Computed values

[PET-OMat-S (machine-learned potential)] La2Ir3AlSi4 (P-4m2, No. 115), at 1.5 GPa: mean atomic volume = 18 Å³/atom
[DFT (r2SCAN)] Zr2Sb (I4/mmm, No. 139): mean atomic volume = 23 Å³/atom
[r2SCAN+rVV10] Ba19Ga9N9 (C2/m, No. 12): mean atomic volume = 28 Å³/atom
[DFT-LDA] HgMg2ZnSeTe3 (Amm2): mean atomic volume = 30 Å³/atom
[r2SCAN+U] Cd2TiF6 (R-3, No. 148): mean atomic volume = 19 Å³/atom
[DFT (r2SCAN)] Sr2PdRhO6 (C2/m, No. 12): mean atomic volume = 12 Å³/atom
[hybrid DFT (HSE06)] Ga27Sb26N (P1, No. 1): mean atomic volume = 28 Å³/atom
[DFT (r2SCAN)] PtSTe (F-43m, No. 216): mean atomic volume = 25 Å³/atom
[PET-OMat-S (machine-learned potential)] Zr2C (Pnma, No. 62): mean atomic volume = 17 Å³/atom
[r2SCAN+U] Cs2MnSiO4 (Cmc21): mean atomic volume = 19 Å³/atom
[DFT (PBEsol)] ScPd2Ga4 (R-3m), +1% uniaxial strain along [11-20]: mean atomic volume = 16 Å³/atom
[DFT (PBEsol)] InWN3 (R3c): mean atomic volume = 12 Å³/atom
[SOGGA] Zr2PdMn3Al2 (P3m1, No. 156): mean atomic volume = 16 Å³/atom
[r2SCAN+U+rVV10] MgV8O20 (Pm): mean atomic volume = 12 Å³/atom
[DFT (r2SCAN)] Mn0.75Hf0.25CoGe (Pnma), random alloy: mean atomic volume = 14 Å³/atom
[r2SCAN+rVV10] RbHg2In4 (I4/mmm, No. 139): mean atomic volume = 28 Å³/atom
[PET-MAD-S 1.6 (machine-learned potential)] SrCuPb (P63/mmc, No. 194): mean atomic volume = 28 Å³/atom
[DFT (r2SCAN)] Rh2UO6 (P42/mnm, No. 136): mean atomic volume = 12 Å³/atom
[DFT (r2SCAN)] LiAg2TaSe4 (I-4, No. 82), uniaxial strain ε = -1.5% along [100]: mean atomic volume = 26 Å³/atom
[r2SCAN+D3(BJ)] TiTe2 (P63mc, No. 186), +4.5% (0001) biaxial strain: mean atomic volume = 29 Å³/atom; vs expt.: unstrained TiTe2 (P-3m1): volume 26.76 Å³/atom (diffraction)
[DFT (r2SCAN)] Np4SO3 (Pm-3m, No. 221) (remark: doubtful): mean atomic volume = 17 Å³/atom
[r2SCAN+rVV10] C4H16Br3CeO4 (P-1, No. 2): mean atomic volume = 12 Å³/atom
[DFT (r2SCAN)] LiYbPb (P-6m2, No. 187): mean atomic volume = 25 Å³/atom; vs expt.: volume 25.42 Å³/atom (293 K, diffraction)
[DFT (r2SCAN)] fluorite-type HgF2: mean atomic volume = 14 Å³/atom; vs expt.: volume 14.17 Å³/atom (diffraction)
[r2SCAN+rVV10] C4H2O3 (P212121): mean atomic volume = 11 Å³/atom; vs expt.: volume 11.48 Å³/atom (130 K, diffraction)
[rigid-ion Morse (force field)] Mg2SiGeO6 (C2/m): mean atomic volume = 9 Å³/atom
[r2SCANh] CsTlPb2Cl6 (R3, No. 146): mean atomic volume = 35 Å³/atom
[WC] ordered In0.25Ga0.75As (Amm2, No. 38): mean atomic volume = 24 Å³/atom
[SevenNet-l3i5 (machine-learned potential)] FeCo3Pt4Ni6 (Pm, No. 6): mean atomic volume = 13 Å³/atom
[r2SCAN+rVV10] K2PbBr6 (P21/c): mean atomic volume = 33 Å³/atom
[DFT (PBEsol)] BaTiBi3 (P63/mmc, No. 194): mean atomic volume = 30 Å³/atom
[MACE-MPA-0+D3(BJ) (machine-learned potential)] LaPbSbO6 (P312, No. 149), at 20 GPa: mean atomic volume = 13 Å³/atom